Simulation summary

DFT-r2SCAN gives MnPt9Ga2 (space group P4/mmm) a net moment of 0.39 μB per atom.

r2SCAN+rVV10 predicts that RbSnSe2S (space group P-1) has an electrons per atom (filled shells, Rb 4p) of 6.0, a band centre from the valence band top (filled shells, Rb 4p) of -10.62 eV, an electrons per atom (filled shells, Sn 5s) of 1.2, a band centre from the valence band top (filled shells, Sn 5s) of -7.93 eV, an electrons per atom (filled shells, Sn 5p) of 2.0 and an electrons per atom (filled shells, Se 4p) of 4.5.

SevenNet-0 (machine-learned potential) gives Nb2BAs (space group P63/mmc) a volume of 15.3 Å³ per atom.

r2SCAN+rVV10 predicts that La2SnSe (space group Cmcm) has an energy of formation of -1.58 eV per atom.

Boltzmann equation in r2SCAN+rVV10 gives Ag2SnCl6 (space group R-3) (remark: relaxed again to a c axis 15% shorter than its try's) a mean width of the phonons, as a share of their frequency, at 300 K by the Boltzmann equation in r2SCAN of 13.20 %.

DFT-r2SCAN predicts that bismuth oxide (space group Pbcn) has a hydrostatic bulk modulus of 23.8 GPa. In experiments on Bi2O3 (alpha, monoclinic, P21/c), the bulk modulus is 85.4 GPa (powder, 300 K, high-pressure synchrotron XRD).

DFT-r2SCAN predicts that NaBiO2 (space group C2/c) has an electron Frohlich coupling of 1.61, an electron polaron binding of 84 meV, an electron polaron mass of 0.56 m_e, a hole Frohlich coupling of 2.39, a hole polaron binding of 124 meV and a hole polaron mass of 1.5 m_e.

DFT-r2SCAN gives a-Hf0.68Te0.32O2 (remark: a learned potential made the glass) a static dielectric constant of 16.784.

r2SCAN+rVV10 shifted to the HSE06 gap predicts that C6H2Cl3I (space group P21/c) has a refractive index at 589 nm (at 25° from a) of 1.64, a refractive index at 589 nm (along b) of 2.02 and a refractive index at 589 nm (at 36° from c) of 2.18.

r2SCAN+rVV10 gives AgScTe2 (space group P-3m1) an energy of formation of -0.92 eV per atom.

DFT-r2SCAN gives a hexagonal MnPtGa(0001) slab (outermost layer a half layer of Mn, subsurface PtGa) a tensile surface stress averaged over directions of 0.6 N/m.

PBEsol+DMFT gives Zn3CuS4 (space group P-43m) a largest lasting moment of a d shell in the paramagnet of 0.054 μB, a largest instantaneous moment of a d shell of 0.461 μB and a mass enhancement of the quasiparticles of 1.029.

DFT-r2SCAN predicts that Y5Co2Ag (space group I4/mcm) has a magnetisation of 0.006 T and a spin polarisation at Fermi level of -7 %.

DFT-r2SCAN gives copper niobate (space group Pbcn) a specific heat at 300 K of 0.494 J/(g K).

r2SCAN+U gives Ti3GeO7 (space group P21/m) an energy above hull of 83 meV/atom and a density of 4.19 g/cm³.

r2SCAN+rVV10 gives Na3YU2Te6 (space group C2/m) an energy above hull of 2 meV/atom, a cohesive energy of 4.19 eV/atom, a density of 5.99 g/cm³ and a formation energy with spin-orbit coupling of -1.269 eV/atom.

DFT-r2SCAN gives YOsB2 (space group Pnma) a reflectance (450 nm) of 44 %, a reflectance (550 nm) of 48 %, a reflectance (633 nm) of 49 % and a reflectance (650 nm) of 49 %.

DFT-HSE06 gives C12H19NOZn (space group P-1) a theoretical least direct gap of 3.58 eV and a theoretical band gap with spin-orbit coupling of 3.53 eV.

DFT-r2SCAN gives chalcopyrite silver aluminum selenide a lattice constant a of 6.000 Å and a lattice constant c of 10.939 Å. As measured, AgAlSe2 (I-42d) has a = 5.968, c = 10.77 Å (chalcopyrite, 298 K).

r2SCAN and r2SCAN+rVV10 predicts that Mg2Sn2As3P (space group C2) (remark: signs depend on the cell's orientation) has an electrons' part of the Pockels coefficient (r61) of -3.43 pm/V, an electrons' part of the Pockels coefficient (r43) of 3.18 pm/V, an electrons' part of the Pockels coefficient (r12) of -3.28 pm/V, an electrons' part of the Pockels coefficient (r32) of 3.06 pm/V, an electrons' part of the Pockels coefficient (r41) of 2.90 pm/V and an electrons' part of the Pockels coefficient (r63) of 2.58 pm/V.

DFT-r2SCAN gives CeRhSn (space group P-62m) a volume of 21.9 Å³ per atom.

DFT-r2SCAN gives Ta3VC2As2 (space group P3m1) a states at Fermi level with spin-orbit coupling of 0.37 per eV per atom.

DFT-HSE06 gives CsLiPbCl4 (space group P21/m) a theoretical least direct gap of 5.06 eV, a theoretical band gap with spin-orbit coupling of 4.34 eV and a theoretical least direct gap with spin-orbit coupling of 4.44 eV.

r2SCAN+rVV10 predicts that hexagonal Ti (10-11)/cubic TiCoSb (110) (remark: this method failed a lab check: work of separation) has a work of separation of 3.52 J/m².

DFT-r2SCAN predicts that CsIn(SO4)2 (space group P-3) has an electron density of states mass of 0.77 m_e, an effective density of conduction states at 300 K of 1.7e+19 per cm³, a distance to the next conduction band of 2.45 eV, a hole mass of 4.8 m_e, a hole density of states mass of 7.4 m_e and an effective density of valence states at 300 K of 5.1e+20 per cm³.

DD-r2SCANH predicts that K2Ca2BiAs (space group P4mm) has a theoretical band gap of 2.20 eV.

SG4 gives Mg3Hf4Zr2 (space group P-1) a theoretical band gap of 0.00 eV.

r2SCAN+rVV10 gives InSbTe3 (space group P21/m) a density of 6.36 g/cm³, an energy above competing phases of 12 meV/atom, a cohesive energy of 2.83 eV/atom and a states at Fermi level of 0.05 per eV per atom.

r2SCAN+rVV10 gives Sr3SeS2 (space group P-3m1) (at T = 600 K) a median free path (heat carriers) of 16 nm, a median speed (heat carriers) of 2.4 km/s and a median lifetime (heat carriers) of 6.3 ps.

PBEsol+D3(BJ) gives Ga4Al4P5As3 (space group Pmm2) a volume of 20.9 Å³ per atom.

r2SCAN+rVV10 predicts that Rb2Ce2ZrSe6 (space group C2/m) has a nearest neighbours (Zr–Se) of 2.72 Å, a nearest neighbours (Ce–Se) of 2.97 Å and a nearest neighbours (Rb–Se) of 3.41 Å.

r2SCAN+rVV10 predicts that RbCoZrSe3 (space group P21/m) has a net moment of 0.00 μB per atom.